At the r²SCAN level, rhombohedral perovskite lanthanum aluminium oxide (+2.4% biaxial strain in the (10-10) plane) (remark: doubtful: a label or description may not fit the structure that was computed) shows a κL perpendicular to c at 300 K of 8.617 W/m·K and a c-axis lattice thermal conductivity at 300 K of 8.748 W/m·K. Experimentally, unstrained LaAlO3 (R-3c) has a thermal conductivity of 0.32 W/(cm K) (single crystal, substrate at superconducting YBCO bolometer operating temperature) and a thermal conductivity of 11.5 W/(m K) (295 K, dc heated bar). At the r²SCAN level, GaAg2BSe4 (#82) (remark: doubtful) shows a κL perpendicular to c at 300 K of 0.861 W/m·K.